Simulation summary

BaCuO2Cl (space group Cmcm, #63)
functional: r2SCAN
average Bader volume of Ba: 25.4 Å3
average Bader volume of Cu: 11.8 Å3
average Bader volume of O: 15.1 Å3
average Bader volume of Cl: 35.0 Å3

CsIrPoO6 (space group Imma, #74)
functional: r2SCAN
orbital-resolved DOS at EF for Ir 5d (eV⁻¹ per Ir atom): 0.69
orbital-resolved DOS at EF for Po 6p (eV⁻¹ per Po atom): 0.031
orbital-resolved DOS at EF for O 2p (eV⁻¹ per O atom): 0.18

InGeS3 (space group P-31m, #162)
functional: HSE06+D3(BJ)
calculated band gap Eg: 1.98 eV

BiCu3Se4 (bismuth copper selenide) (space group I-42m, #121), (110) face, outermost layer half a layer of Se, subsurface 2 Cu and, on the other side, outermost layer half a layer of Se, subsurface BiCuSe2
functional: r2SCAN
avg. surface energy γs: 0.38 J m-2
isotropic part of the mean tensile surface stress: 0.4 N/m

coesite (SiO2)
functional: r2SCAN
mean atomic volume: 11.5 Å³ per atom
experiment: volume 11.39 Å³/atom (diffraction)

amorphous Ga75Fe18.8Co6.2
functional: r2SCAN
remark: a learned potential made the glass
ρ: 7.08 g cm⁻³

α-V2O5 (space group Pmmn), +3% biaxial strain in the (100) plane
functional: r2SCAN
min. optical phonon freq. at Γ (imag. as negative): 69.85 cm-1
relative permittivity εr (electronic contribution, averaged over directions): 4.813
long-wavelength index of refraction (isotropic average): 2.194
experiment: unstrained V2O5 (Pmmn): electronic permittivity 4, refractive index 2.42

PbCd2ZnSe4 (space group Cm), (010) surface, 8.5 Å film
functional: r2SCAN+SOC
remark: doubtful: it includes the strain energy of another functional's geometry
surface formation energy: 0.19 J m-2

TmNb3O6 (thulium niobium oxide) (space group P6322, #182)
functional: r2SCAN
E_form: -3.02 eV per atom

RuO2(100) deposited on La2O2Te(103)
functional: r2SCAN+rVV10
remark: this method failed a lab check: work of separation
work of separation: 1.47 J m-2

PaZr3Re6Os2 (space group P3m1)
functional: r2SCAN
mean atomic volume: 17.6 Å³ per atom

PbLaCoSbO6 (space group Pc, #7), recoil-free γ-ray resonance absorption by antimony-121
functional: r2SCAN
Sb Mössbauer isomer shift with respect to InSb: 7.82 mm/s
nuclear quadrupole coupling constant of antimony: 0.33 mm/s
principal component of the electric field gradient at the antimony site: -0.75 ×10²¹ V/m²
EFG asymmetry (Sb): 0.65

VW2Al8 (space group C2/m)
functional: r2SCAN
shear modulus μ: 105 GPa
Young modulus: 252 GPa
negative ratio of transverse to axial strain: 0.21
mass density: 6.49 g cm⁻³
incompressibility K: 141 GPa

Zr4Ru2N (space group Fd-3m)
functional: r2SCAN
4d orbital population per Zr atom (occupied states): 2.8
mean energy of the filled zirconium 4d states measured from the Fermi level: -2.46 eV
4d orbital population per Ru atom (occupied states): 7.3
mean energy of the filled ruthenium 4d states measured from the Fermi level: -2.45 eV
2p orbital population per N atom (occupied states): 4.1
mean energy of the filled nitrogen 2p states measured from the Fermi level: -4.70 eV

Ba3ZnNb2O9 (space group P-3m1), (01-12) surface
functional: r2SCAN
valence band maximum below the vacuum level: 5.70 eV

intermetallic Ba8PdAu2In (space group P2/m, #10)
functional: r2SCAN
plasma frequency: 1.78 eV
root mean square (RMS) electron velocity on the Fermi surface: 2.51 ×10⁵ m/s
interconnect figure of merit ρλ: 41.8 ×10⁻¹⁶ Ω m²
plasma frequency along the direction where it is lowest: 1.72 eV
largest principal plasma frequency: 1.88 eV
ρλ along the most favorable axis: 38.0 ×10⁻¹⁶ Ω m²

wurtzite MgTe (space group P63mc), self-trapped hole
functional: r2SCAN+rVV10
remark: no self-trapped carrier was found
trapping energy E_trap: 0.00 eV

CrTi2TaN4 (chromium titanium tantalum nitride) (space group P2/m, #10)
functional: PBEsol+DMFT
max. long-lived d moment (PM state): 1.729 μB
maximum equal-time d-shell moment: 2.352 μB

CsGaS3 (cesium gallium sulfide) (space group P21/c, #14)
functional: r2SCAN+rVV10
hole effective mass at 3° from the normal to the bc plane: 1.9 m₀
m*h,b: 3.5 m₀
hole effective mass at 3 degrees from the crystallographic c direction: 4.5 m₀

Sc2Zr3C4 (space group C2/m), (101) surface, ending in Sc2Zr3C4 over Sc2Zr3C4
functional: r2SCAN
surface formation energy: 1.53 J m-2

AmTe (americium telluride) (space group Fm-3m, #225)
functional: r2SCAN
mean atomic volume: 34.0 Å³ per atom

ZnWN2 (space group P63mc), at 600 K
functional: r2SCAN
median group velocity of heat-carrying phonons along the direction of lowest thermal conductivity: 2.7 km s⁻¹
median τph (heat carriers, lowest-κ direction): 8.1 ps

YCu2AgP2 (yttrium copper silver phosphide) (space group P-3m1, #164)
functional: r2SCAN
remark: metallic, and in good metals electrons carry most of the heat
B/G ratio: 2.32
speed of longitudinal sound waves: 4.95 km s⁻¹
transverse speed of sound: 2.59 km s⁻¹
vm: 2.90 km s⁻¹
Debye temperature (ΘD): 339 K
minimum lattice thermal conductivity: 0.87 W/(m K)

C10H12CdN4O4 (space group P-1, #2), valence-band holes
functional: HSE06 + SOC
remark: The holes are so heavy that they may hop rather than move in bands, which the calculation assumes
thermoelectric power at room temperature and a carrier density of 1e+18 cm⁻³: 746 μV K⁻¹
thermoelectric power at room temperature and a carrier density of 1e+19 cm⁻³: 547 μV K⁻¹
thermoelectric power at room temperature and a carrier density of 1e+20 cm⁻³: 348 μV K⁻¹
thermoelectric power at room temperature and a carrier density of 1e+21 cm⁻³: 138 μV K⁻¹